The ionization energy is 7.46 eV for rhodium, 8.34 eV for palladium, 7.58 eV for silver, 8.99 eV for cadmium, 5.79 eV for indium, 7.34 eV for tin, 8.61 eV for antimony, 9.01 eV for tellurium, 10.45 eV for iodine and 12.13 eV for xenon.